Q: What does LDA give for orthorhombic SrPbO2 (#26)?
A: The enthalpy of formation is -2.25 eV per atom.

Q: What does r2SCAN give for Pd2AgBi (P4/mmm)?
A: The real dielectric function ε1(633 nm) is -4.8 and the ε2 at 633 nm is 23.

Q: What does r2SCAN+rVV10 give for a-Se0.71Ag0.22In0.07 (remark: a learned potential made the glass; its conductivities tend to be high)?
A: The κ_min (Cahill-Pohl, 300 K) is 0.33 W/(m·K), the Cahill–Pohl κ_min in the high-temperature limit is 0.34 W/(m·K), the longitudinal acoustic velocity is 2.68 km s⁻¹ and the shear sound velocity is 1.32 km s⁻¹.

Q: What does r2SCAN+D3(BJ) give for orthorhombic InGaP2 (#65) (under 3 GPa pressure) (remark: without LO-TO splitting)?
A: The highest phonon wavenumber at q = 0 (without LO–TO splitting) is 405 1/cm.
Measurements on InGaP2 (alloy, F-43m) at ambient pressure find a highest zone-centre phonon of 372 cm⁻¹ (infrared transmission).

Q: What does r2SCAN+rVV10 give for a-ZnInOx (Zn:In = 58:42) (remark: a learned potential made the glass)?
A: The κ_min (Cahill-Pohl, 300 K) is 0.92 W/(m·K), the Cahill–Pohl κ_min in the high-temperature limit is 1.0 W/(m·K), the longitudinal acoustic velocity is 5.10 km s⁻¹ and the shear sound velocity is 2.45 km s⁻¹.

Q: What does MACE-MPA-0 (machine-learned potential) give for cubic Ba2SnSbO6 (#225)?
A: The enthalpy of formation is -2.24 eV per atom.

Task: estimate the r2SCAN result for tetragonal Rb2CuAuH6 (#139).
Answer: energy above the convex hull 46 meV per atom, cohesive energy (E_coh) 2.44 eV per atom, density ρ 4.82 g/cm^3 and ΔHf (incl. SOC) -0.165 eV per atom

Task: estimate the SOGGA result for Cu2O (Pn-3m).
Answer: cell volume per atom 12.5 Å³/atom
When Cu2O (Pn-3m) is measured, the volume is 12.97 Å³/atom (diffraction).

Q: What does r2SCAN+rVV10 give for the (100) facet of monoclinic Mg2Sn2AsP3 (#5) (outermost layer half a plane of AsP, subsurface MgSn)?
A: The γ_avg is 0.93 J m-2, the filled surface-state position with respect to the VB maximum is 0.47 eV, the empty surface state depth below EC is 0.52 eV and the average of the principal surface stresses (mean of both faces, tension positive) is 1.1 N/m.

Task: estimate the r2SCAN result for YSF (R-3m) (at 300 K).
Answer: lattice contribution to the thermal conductivity along a within one grain of size 100 nm 4.8 W/(m·K), κL ∥ b (within one 100 nm grain) 4.8 W/(m·K) and lattice thermal conductivity along the c axis within a single 100 nm grain 3.3 W/(m·K)

Q: What does r2SCAN+rVV10 give for FeO(O2)(SO4) (P-1)?
A: The shear elastic modulus is 13.8 GPa, the Young's modulus is 33.4 GPa, the Poisson's ratio σ is 0.21, the density ρ is 2.82 g/cm^3, the modulus of hydrostatic compression is 15.0 GPa and the elastic anisotropy (universal index) is 4.8.

Task: estimate the r2SCAN result for hexagonal HfCoIn (#189).
Answer: enthalpy of formation -0.25 eV per atom

Q: What does r2SCAN give for orthorhombic TiW2Si6 (#21)?
A: The ρλ along the worst axis is 33.1 ×10⁻¹⁶ Ω m².

Q: What does r2SCAN give for cubic Sc2Ir2O7 (#227)?
A: The magnetic moment at the Ir site is 0.49 μ_B.

Q: What does r2SCAN give for rhombohedral SrIrAs2 (#166)?
A: The nearest-neighbour bond length d(Ir–As) is 2.55 Å and the nearest-neighbour bond length d(Sr–As) is 3.07 Å.

Q: What does r2SCAN give for monoclinic Sr2Ir(OH)8 (#14)?
A: The cell volume per atom is 9.5 Å³/atom.
Measurements on it find a volume of 9.55 Å³/atom (296 K, diffraction).

Task: estimate the r2SCAN+rVV10 result for triclinic C26H26N2O3S (#1).
Answer: energy above the convex hull 177 meV per atom, cohesive energy (E_coh) 5.00 eV per atom and density ρ 1.40 g/cm^3

Q: What does SCAN give for tetragonal Nb4CuGa (#97) (remark: doubtful: it includes the strain energy of another functional's geometry)?
A: The enthalpy of formation is -0.15 eV per atom.

Q: What does r2SCAN give for La8MgCo2 (C2/m)?
A: The magnitude of e²qQ/h at the Co site is 62.9 MHz and the maximum cobalt nuclear quadrupole resonance (NQR) frequency is 13.0 MHz.

Task: estimate the HSE06 + spin-orbit coupling result for n-type carriers in cubic ZrSnF6 (#225).
Answer: Seebeck coefficient (1e+18 cm⁻³ doping, 600 K) -718 μV K⁻¹, Seebeck coefficient (1e+19 cm⁻³ doping, 600 K) -520 μV K⁻¹, Seebeck coefficient (1e+20 cm⁻³ doping, 600 K) -324 μV K⁻¹ and Seebeck coefficient (1e+21 cm⁻³ doping, 600 K) -141 μV K⁻¹

Task: estimate the r2SCAN+rVV10 result for 2H-vanadium diselenide (#194).
Answer: energy barrier for interlayer sliding 1.48 meV/Å² and energy barrier for interlayer sliding at the more resistant gap if two exist 1.48 meV/Å²

Task: estimate the r2SCAN+U result for monoclinic CoAu2InO6 (#15).
Answer: energy above the convex hull 80 meV per atom, density ρ 9.63 g/cm^3 and ΔHf (incl. SOC) -0.865 eV per atom

Task: estimate the r2SCAN result for tetragonal LaZr4N5 (#87).
Answer: enthalpy of formation -1.74 eV per atom

Task: estimate the r2SCAN result for orthorhombic Fe2Rh3Al (#65).
Answer: ρλ along the worst axis 29.5 ×10⁻¹⁶ Ω m² and transport spin polarisation 53 %